CoCl₂ (Pbca, no. 61) by DFT (PBE) → V/N 23.1 Å³/atom [experiment: CoCl2 (R-3m): volume = 21.09 Å³/atom (diffraction)]
VNiGa (F-43m) by r2SCAN meta-GGA → V/N 14.0 Å³/atom
In4PAs2Sb (P3m1) by DFT (PBEsol) → V/N 29.0 Å³/atom
LaAc3Fe4O12 (P4/nbm) by r2SCAN+U → V/N 12.6 Å³/atom